Calculated properties

We ran r²SCAN+rVV10 on the (100) surface of BaBi2S4 (Cmcm) (ending in BaBi2S4 over BaBi2S4, from the bulk band edges) and found that its surface electron affinity (EA) is 3.91 eV.
We ran DFT-PBEsol on MgCuBe4 (F-43m) and found that its bulk modulus B is 111 GPa.
When monoclinic Cs1 F3 Fe1 (C2/c) is calculated with r²SCAN+U, the E_above_hull is 0.0 meV per atom and the ρ_calc is 5.00 g/cm3.
When B2 HfRu is calculated with r²SCAN+D4, the mean atomic volume is 16.8 Å^3/atom. Measurements on HfRu (Pm-3m) find a volume of 16.77 Å³/atom (diffraction).
We ran r²SCAN+rVV10 on the (0 1 0) face of monoclinic Ge1 Hf2 Ni1 Si1 (C2/m) (3.9 Å slab) and found that its WF is 4.50 eV.
We ran DFT-r2SCAN on Mg4PdGa3 (Pmm2) and found that its G is 25.9 GPa, its E-modulus is 68.1 GPa, its Poisson ratio is 0.31, its ρ_calc is 4.71 g/cm3, its bulk modulus is 55.7 GPa and its universal anisotropy is 3.0.
When rhombohedral Al1 Ge1 S1 (R3̄m) is calculated with r²SCAN+rVV10, the maximum phonon wavenumber is 439 cm-1, the average phonon frequency ⟨ω⟩ is 244 cm-1, the ΘD from the first moment of the phonon DOS is 468 K, the width of the widest forbidden frequency range between phonon bands is 6 cm-1, the vibrational zero-point energy is 45.4 meV per atom and the specific isochoric heat capacity cv at T = 298 K is 0.497 J g⁻¹ K⁻¹.
When monoclinic ordered CaIrIn₁.₅Ga₀.₅ (Cm) is calculated with DFT-r2SCAN, the electronic DOS at the Fermi energy is 0.50 per eV per atom.
We ran r²SCAN+U shifted to the HSE06 gap on monoclinic O8 Ta2 V1 Zn2 (C2/c) and found that its long-wavelength refractive index is 2.16, its high-frequency dielectric constant is 4.68, its real refractive index (589 nm) is 2.31, its static electronic birefringence is 0.009, its birefringence at 589 nm is 0.046 and its threshold energy for direct absorption of 1 per micrometer is 2.38 eV.
We ran DFT-r2SCAN on LiNdSb2 (P4/nmm) and found that its ΔHf is -1.00 eV atom⁻¹.
We ran r²SCAN+rVV10 on tetragonal Nb4 O5 (P4₂/nmc) and found that its ρ_calc is 7.07 g/cm3, its energy above the lowest-energy combination of other phases is -4 meV per atom and its cohesive energy is 7.05 eV atom⁻¹.
When hole carriers in monoclinic Ge1 O3 Sn1 (P2₁/c) is calculated with r²SCAN+SOC, the maximum S²σ/τ at 300 K is 7.4 ×10¹⁰ W/(m K² s), the maximum S²σ/τ at 600 K is 16 ×10¹⁰ W/(m K² s) and the maximum S²σ/τ at 900 K is 22 ×10¹⁰ W/(m K² s).
We ran r²SCAN and r²SCAN+rVV10 on CdCl2 (R-3m) and found that its high-frequency dielectric constant is 3.28, its ionic permittivity is 3.09, its refractive index is 1.81, its birefringence magnitude is 0.146, its reflectance R (hν < Eg) is 0.083 and its electronic polarizability is 7.62 Å³ per formula unit. Measurements on CdCl2 (R-3m) find a refractive index of 1.85 (at 589 nm, middle principal value).
We ran DFT-r2SCAN on the (1 1 1) face of cubic Mo2 Ti1 V1 (Fm3̄m) and found that its WF is 3.93 eV.
We ran DFT-r2SCAN on tetragonal Ni1 Pt1 (I4₁/amd) and found that its total DOS at the Fermi energy calculated with SOC is 1.10 per eV per atom and its cohesive energy with SOC is 4.94 eV atom⁻¹.
When orthorhombic Ba1 Mg1 Sn1 (Pnma) (at 300 kelvin) is calculated with DFT-r2SCAN, the median phonon MFP for thermal transport is 27 nm, the median velocity of the phonons responsible for heat conduction is 1.9 km s⁻¹ and the median relaxation time τ of the heat carriers is 15 ps.